Formula  Symmetry  System  Theory  Remark  Result  lab value
sinoite (Si2ON2)  -  -  derived from r²SCAN and from AFQMC on cohesion (with the RPA's size correction)  -  volume-normalised AFQMC cohesive energy 0.525 eV/Å³  -
BaZrTeO6  P312, no. 149  -  r²SCAN  -  atomic volume 16.2 A^3/atom  -
AuCu3-type YIn3  Pm-3m, no. 221  at 2 GPa  r²SCAN  doubtful  mean magnitude of the group velocity on the Fermi surface 7.328 10⁵ m/s  -
HgCdSTe  P3m1, no. 156  -  DFT-LDA  without LO-TO splitting  maximum zone-center phonon frequency (no LO-TO splitting) 263 cm^-1  -
1T-Sc2CCl2  P-3m1, no. 164  -  r²SCAN+rVV10  -  E_form -1.88 eV atom⁻¹  -
CuS  P-3m1, no. 164  -  phonons alone in PBEsol, at 300 K  -  electron MFP at 300 K 6.1 nm  -
ZrTiSe4  P2/m, no. 10  2D slab, 2 layers  PBE+D3(BJ)  -  cleaving energy 0.53 J/m2  -
zinc-blende ZnS  F-43m, no. 216  at 3 GPa  GGA-PBEsol  -  atomic volume 18.5 A^3/atom  ZnS (F-43m) at ambient pressure: volume = 19.78 Å³/atom (diffraction)